Simulation summary

Task: estimate the r²SCAN result for Ni<sub>2</sub>PtSb (P4/mmm, no. 123).
Answer: cell volume per atom 14.0 A^3/atom

Task: estimate the r²SCAN result for CaNi<sub>2</sub>AsN (Cmcm, no. 63).
Answer: cell volume per atom 13.7 A^3/atom

Q: What does rVV10 give for TaBSe (R-3m, no. 166)?
A: The cell volume per atom is 15.4 A^3/atom.

Q: What does PBEsol give for VCuSe<sub>2</sub> (P6<sub>3</sub>mc, no. 186)?
A: The cell volume per atom is 16.8 A^3/atom.

Task: estimate the optB88-vdW result for La2CuC (Immm).
Answer: cell volume per atom 25.1 A^3/atom

Task: estimate the r²SCAN result for YGe<sub>3</sub> (Cmcm, no. 63).
Answer: cell volume per atom 20.7 A^3/atom

Task: estimate the PBEsol+D3(BJ) result for SrH2PbO2Br2 (Cm).
Answer: cell volume per atom 18.0 A^3/atom

Q: What does r²SCAN give for hafnium (R-3m, no. 166)?
A: The cell volume per atom is 22.4 A^3/atom.
In the lab, Hf (P63/mmc) shows a volume of 22.35 Å³/atom (diffraction).

Q: What does r²SCAN+rVV10 give for PtSi<sub>2</sub>P<sub>4</sub> (P2/m, no. 10)?
A: The cell volume per atom is 19.0 A^3/atom.

Task: estimate the PET-OMAD-S (machine-learned potential) result for NaInSe2 (P-3m1).
Answer: cell volume per atom 24.0 A^3/atom
When NaInSe2 (R-3m) is measured, the volume is 23.79 Å³/atom (diffraction).

Q: What does r²SCAN give for Er<sub>3</sub>Co<sub>2</sub>Ge<sub>4</sub> (C2/m, no. 12)?
A: The cell volume per atom is 18.2 A^3/atom.

Q: What does r²SCAN give for Al5Sb3Te3 (Pmm2)?
A: The cell volume per atom is 31.1 A^3/atom.

Q: What does r²SCAN give for Cu2Hg2SnSe5 (C2)?
A: The cell volume per atom is 25.6 A^3/atom.

Task: estimate the vdW-DF2 result for RbSbTe2 (R3m).
Answer: cell volume per atom 42.5 A^3/atom

Q: What does r²SCAN give for Am<sub>6</sub>HfO<sub>12</sub> (R-3, no. 148)?
A: The cell volume per atom is 14.6 A^3/atom.

Task: estimate the r²SCAN+U result for In<sub>3</sub>PuBr<sub>6</sub> (P2<sub>1</sub>/c, no. 14).
Answer: cell volume per atom 36.6 A^3/atom